Simulation summary

[MACE-MPA-0 (machine-learned potential)] Nb3TiSi2Sn2 [P-3m1], P-3m1 ordering, 5% unlike pairs: volume = 18.9 Å³ per atom
[r2SCAN] Rb3TlSi2Se6 [P1]: volume = 33.2 Å³ per atom
[r2SCAN] Ti2MnGe2 [P4/mbm]: volume = 15.6 Å³ per atom
[SCAN] CsY2TlS4 [P-6m2] (remark: doubtful: the cell isn't fully relaxed): volume = 27.5 Å³ per atom
[PBEsol] CoNi3In2 [Cm]: volume = 13.5 Å³ per atom
[revPBE] calcite-type GaBO3: volume = 9.1 Å³ per atom; vs experiment: volume 8.53 Å³/atom (100 K, diffraction)
[PET-MAD-S 1.6 (machine-learned potential)] KTlH2I4 [I422]: volume = 33.8 Å³ per atom
[r2SCAN] Nb5Fe4Au [P4/mmm] (remark: doubtful): volume = 15.2 Å³ per atom
[r2SCAN+rVV10] Sr8InBi5 [I-4]: volume = 37.2 Å³ per atom
[PBEsol] LaPbSbO6 [P312]: volume = 14.8 Å³ per atom
[r2SCAN] Ca2RuO4 [Pbca]: volume = 12.7 Å³ per atom; vs experiment: volume 12.69 Å³/atom (diffraction)
[PBEsol] Ba2Zn3TlSn4 [P-4m2]: volume = 26.3 Å³ per atom
[r2SCAN] Sr2AuO2Cl [R-3m]: volume = 22.2 Å³ per atom
[r2SCAN] filled skutterudite SrFe4Sb12: volume = 23.1 Å³ per atom
[r2SCAN] Y0.75Gd0.25TaO4 [C2/c], random solid solution: volume = 12.4 Å³ per atom
[r2SCAN+rVV10] Cs2KMoF6 [Fm-3m]: volume = 19.0 Å³ per atom
[HISS] Cu2SnS3 [Cc], uniaxial [001] strain of -1%: volume = 20.0 Å³ per atom; vs experiment: unstrained Cu2SnS3 (Cc): volume 20.06 Å³/atom (293 K, diffraction)
[r2SCAN] CsRb3Sr2Ca2As4 [Fmm2], under 1 GPa: volume = 36.3 Å³ per atom
[r2SCAN] SrCaSnPbTe4 [P2/m]: volume = 34.8 Å³ per atom
[r2SCAN] La6O8(O2) [C2/m]: volume = 16.2 Å³ per atom
[PBEsol] BaAg2MoS4 [I222] (remark: not the ground state): volume = 23.0 Å³ per atom
[r2SCAN+rVV10] beta-SrCN2: volume = 17.0 Å³ per atom; vs experiment: volume 17.12 Å³/atom (293 K, diffraction)
[r2SCAN+rVV10] LiSc4O5 [I4/m]: volume = 10.4 Å³ per atom
[PBEsol] Cs2CeI6 [Fm-3m]: volume = 45.0 Å³ per atom
[r2SCAN] Dy5As4S [I4/m]: volume = 23.7 Å³ per atom
[HSE06] CsRbCd2P2 [P-3m1]: volume = 31.7 Å³ per atom
[r2SCAN] LaScCu2 [R-3m]: volume = 21.8 Å³ per atom
[r2SCAN+rVV10] Ba4RhAg [C2/c]: volume = 40.9 Å³ per atom
[r2SCAN+rVV10] Tl2SrCl4 [P4_122]: volume = 32.2 Å³ per atom
[r2SCAN+rVV10] KZnInCl4 [P2_1/m]: volume = 27.4 Å³ per atom
[r2SCAN+U+rVV10] Li2MnGeBr6 [R3]: volume = 24.9 Å³ per atom
[r2SCAN] Nb4Cr3Cu3 [P4/nmm]: volume = 14.6 Å³ per atom